We ran PW91 on tetragonal Ga6GdNa in P4/mmm (-3% (110) biaxial strain) and found that its density of states within about 0.2 eV of the Fermi level is 0.481 states/eV per atom, its spin polarisation near the Fermi level is -7.73 % and its largest spin moment on one atom is 6.973 μB.

In the lab, unstrained Pt (Fm-3m) shows a plasma energy of 5.15 eV (Drude fit by eye to infrared optical constants). When Pt (-0.8% [110] uniaxial strain) is calculated with DFT-PBEsol, the density of states within about 0.2 eV of the Fermi level is 1.778 states/eV per atom, the mean Fermi velocity is 4.378 10⁵ m/s, the Drude plasma energy (mean over directions) is 8.892 eV, the resistivity times mean free path, ρλ (mean over directions) is 3.454 10⁻¹⁶ Ω m², the energy relative to the unstrained cell is 0.560 meV/atom and the uniaxial stress, positive in tension is -1.663 GPa.

When a (001) slab of Co2Fe (~8 Å thick ({0001} of the parent hexagonal lattice), outermost Fe replaced by Mn) is calculated with DFT-PBEsol, the density of states within about 0.2 eV of the Fermi level is 1.118 states/eV per atom, the spin polarisation near the Fermi level is -36.37 % and the largest spin moment on one atom is 3.053 μB.

When trigonal WTiC in P3m1 is calculated with DFT-PBEsol, the density of states within about 0.2 eV of the Fermi level is 0.345 states/eV per atom, the mean Fermi velocity is 2.228 10⁵ m/s, the shear modulus (Hill average) is 125.0 GPa, the Young's modulus (Hill average) is 322.6 GPa, the elastic constant C11 is 475.1 GPa and the elastic constant C12 is 171.1 GPa.

When HfTiC2 in P4/mmm is calculated with DFT (r2SCAN), the density of states within about 0.2 eV of the Fermi level is 0.128 states/eV per atom, the shear modulus (Hill average) is 190.4 GPa, the Young's modulus (Hill average) is 454.5 GPa, the elastic constant C11 is 500.0 GPa, the elastic constant C12 is 129.4 GPa and the elastic constant C13 is 111.1 GPa.

When B2 AgSc in Pm-3m is calculated with DFT (r2SCAN), the density of states within about 0.2 eV of the Fermi level is 0.712 states/eV per atom, the mean Fermi velocity is 5.254 10⁵ m/s, the Drude plasma energy (mean over directions) is 5.372 eV and the resistivity times mean free path, ρλ (mean over directions) is 9.935 10⁻¹⁶ Ω m².

We ran DFT-PBE on hexagonal Al2AgTi in P-6m2 and found that its density of states within about 0.2 eV of the Fermi level is 0.463 states/eV per atom and its mean Fermi velocity is 3.943 10⁵ m/s.

We ran PBEsol+D3(BJ) on cubic Cu3OI in Pm-3m and found that its density of states within about 0.2 eV of the Fermi level is 0.287 states/eV per atom.